AgAsO3 [R-3] was studied in DFT-HSE06, where its theoretical electronic band gap equals 2.21 eV.
Within DFT-HSE06, Cs3AuO [P63/mmc] is found to have a theoretical electronic band gap of 2.44 eV.
AgNbSe2 [P63/mmc] was studied in DFT-r2SCAN, where its theoretical electronic band gap equals 0.08 eV.
Within GW (G0W0@LDA), rubidium azide (RbN3) [P4/mmm] is found to have a theoretical electronic band gap of 6.54 eV.
Within r²SCAN+rVV10, chalcopyrite cadmium germanium phosphide is found to have a theoretical electronic band gap of 1.31 eV. Measurements on it find a band gap of 1.72 eV (chalcopyrite).
ordered Cs0.25Rb0.75H [Pm-3m] was studied in PBE+D4, where its theoretical electronic band gap equals 2.48 eV.
Within GW (G0W0@PBEsol), antifluorite lithium selenide is found to have a theoretical electronic band gap of 4.35 eV.
SrCa3Cu [Cmcm] was studied in DFT-r2SCAN, where its theoretical electronic band gap equals 0.00 eV.
Within DFT-HSE06, the (110) surface of lead telluride (PbTe) [Fm-3m] (film 18.1 angstroms in thickness) is found to have a theoretical electronic band gap of 1.08 eV. Experiment gives bulk PbTe (Fm-3m) a band gap of 0.29 eV (bulk).
Ba2Cu2NiS4 [Fddd] was studied in DFT-HSE06, where its theoretical electronic band gap equals 0.00 eV.
Within DFT-r2SCAN, CaMnSb2 [Pnma] is found to have a theoretical electronic band gap of 0.00 eV.
Within DFT-HSE06, tetragonal PbTiO3 [P4mm] is found to have a theoretical electronic band gap of 3.00 eV.
Within GFN1-xTB (tight binding), 2H-silicon carbide (ε_biax = +2% in the (0001) plane) is found to have a theoretical electronic band gap of 2.86 eV. Experimentally, unstrained SiC (2H, P63mc) has a band gap of 3.2 eV.
Within DFT-HSE06, dithallium tritelluride (Tl2Te3) [C2/c] is found to have a theoretical electronic band gap of 1.11 eV. Measurements on it find a band gap of 0.7 eV (single crystal, conductivity and Hall effect).
Fe3Pt [P4/mmm] was studied in DFT-r2SCAN, where its theoretical electronic band gap equals 0.00 eV.
Within DFT-PBE, Mo [Im-3m] (+2% uniaxial strain along [111]) is found to have a theoretical electronic band gap of 0.00 eV. In the lab, unstrained Mo (Im-3m) shows a band gap of 0 eV (a metal, no gap).
Within DFT-r2SCAN, LiMg2Ga2 [P4/mbm] is found to have a theoretical electronic band gap of 0.00 eV.
K3LuSi2O6(OH)2 [P-1] was studied in DFT-PBEsol, where its theoretical electronic band gap equals 4.21 eV.
zinc-blende InP [F-43m] (at 1 GPa) was studied in GW (G0W0@PBE), where its theoretical electronic band gap equals 1.29 eV. Experiment gives InP (F-43m) at ambient pressure a band gap of 1.35 eV (300 K).
Within r²SCAN+rVV10, potassium hexachlorotantalate(V) (KTaCl6) [I-4] is found to have a theoretical electronic band gap of 3.08 eV.
Within DFT-HSE06, KSb3O4Cl2 [Amm2] is found to have a theoretical electronic band gap of 2.99 eV.
ordered W0.5Mo1.5N [C2/m] (ε_biax = -1% in the (010) plane) was studied in DFT-r2SCAN, where its theoretical electronic band gap equals 0.00 eV.
Within DFT-HSE06, K2MoO3S [C2/m] is found to have a theoretical electronic band gap of 3.99 eV.
CsScSi2O5(OH)2 [P21] was studied in r²SCAN+rVV10, where its theoretical electronic band gap equals 5.40 eV.